[LDA] BiSAt in #11: atomic volume = 34.4 Å³ per atom
[r²SCAN+rVV10] N-Nb2O5: atomic volume = 14.0 Å³ per atom [experiment: Nb2O5 (C2/c): volume 11.91 Å³/atom (diffraction)]
[r²SCAN+U] SrCoO2F in #33: atomic volume = 12.3 Å³ per atom
[PBEsol] intermetallic Mg3Cu4In in #139: atomic volume = 15.2 Å³ per atom
[r2SCAN] magnesium nickel phosphide (MgNiP) in #189: atomic volume = 13.4 Å³ per atom
[r²SCAN+rVV10] Rb4LaY3Te8 in R-3m: atomic volume = 37.7 Å³ per atom
[r2SCAN] LaScO2S in #99: atomic volume = 18.4 Å³ per atom
[r²SCAN+rVV10] thallium niobium chloride (Tl2Nb3Cl9) in #12: atomic volume = 25.0 Å³ per atom
[r²SCAN+rVV10] Sb2O2(SO4) in #18: atomic volume = 14.9 Å³ per atom
[SG4] Au2In2S3Te in #5: atomic volume = 25.0 Å³ per atom
[r2SCAN] cesium rubidium zinc fluoride (CsRbZnF5) in #47: atomic volume = 19.7 Å³ per atom
[PET-OMat-S+D3(BJ) (machine-learned potential)] Sn3Si2Ge in #44, -1% (001) biaxial strain: atomic volume = 27.2 Å³ per atom
[TM] copper aluminum gallium oxide (CuAl4GaO8) in #160: atomic volume = 9.5 Å³ per atom
[HSE06] GeSi2C2Sn in I-4m2: atomic volume = 15.4 Å³ per atom
[LAK] ceria (CeO2) in #225: atomic volume = 13.8 Å³ per atom [experiment: volume 13.18 Å³/atom (298 K, diffraction)]
[r2SCAN] cadmium beryllium sulfide (Cd3BeS4) in #215: atomic volume = 22.1 Å³ per atom
[PBEsol] intermetallic LaIrIn2 in #63: atomic volume = 22.6 Å³ per atom
[revTPSS] bismuth tungsten oxide (Bi2WO6) in #29: atomic volume = 13.6 Å³ per atom [experiment: volume 13.55 Å³/atom (diffraction)]
[HSE06] Mg2CaBN3 in #194: atomic volume = 14.3 Å³ per atom
[PBEsol] Ag4TeO4S in #198, under 5 GPa: atomic volume = 14.9 Å³ per atom
[SCAN] lanthanum scandium aluminum oxide (La3Sc2AlO9) in #15: atomic volume = 12.4 Å³ per atom
[r²SCAN+rVV10] francium gold chloride (FrAuCl3) in #139: atomic volume = 29.7 Å³ per atom
[PBEsol] PX-phase PbTiO3: atomic volume = 14.5 Å³ per atom [experiment: volume 14.65 Å³/atom (293 K, diffraction)]
[r2SCAN] intermetallic Ni2CuIn in #123: atomic volume = 13.0 Å³ per atom